1. P (phosphorus) (R-3m), at 2 GPa: HSE06+D3 calculated band gap 2.38 eV [experiment: P (black phosphorus (orthorhombic, layered), Cmce) at ambient pressure: band gap 0.28 eV (12 K, FTIR reflectivity)]
2. AgInGa<sub>4</sub>S<sub>4</sub>Se<sub>4</sub> (P-42m), +0.75% shear strain between [110] and [001]: DFT-PBEsol calculated band gap 0.33 eV
3. rubidium chromium tin selenide (RbCrSnSe<sub>4</sub>) (Pm): hybrid DFT (HSE06) calculated band gap 1.12 eV
4. Na2LiSb (Fm-3m): PBE0-1/3 calculated band gap 2.11 eV
5. C<sub>8</sub>H<sub>14</sub>O<sub>4</sub> (P1), +1% biaxial strain in the (010) plane, other dimensions held: r2SCAN0 calculated band gap 7.90 eV
6. tin lead mercury selenide (Sn<sub>4</sub>PbHgSe<sub>6</sub>) (C2/m): hybrid DFT (HSE06) calculated band gap 0.00 eV
7. KNO<sub>2</sub> (potassium nitrite) (Cm): hybrid DFT (HSE06) calculated band gap 4.43 eV
8. francium copper fluoride (Fr<sub>2</sub>Cu<sub>2</sub>F<sub>7</sub>) (C2/m): hybrid DFT (HSE06) calculated band gap 0.99 eV
9. Rb2Hg(SeO3)2 (R-3m): hybrid DFT (HSE06) calculated band gap 3.69 eV
10. MnFe<sub>3</sub>Co<sub>3</sub> intermetallic (Fmm2), +2.4% uniaxial strain along [010]: MS-B86bl calculated band gap 0.00 eV
11. strontium antimonide (Sr<sub>3</sub>Sb<sub>5</sub>) (P-1): hybrid DFT (HSE06) calculated band gap 0.00 eV
12. K<sub>2</sub>Pt(NO<sub>2</sub>)<sub>3</sub>Cl<sub>3</sub> (P2<sub>1</sub>/m): hybrid DFT (HSE06) calculated band gap 4.07 eV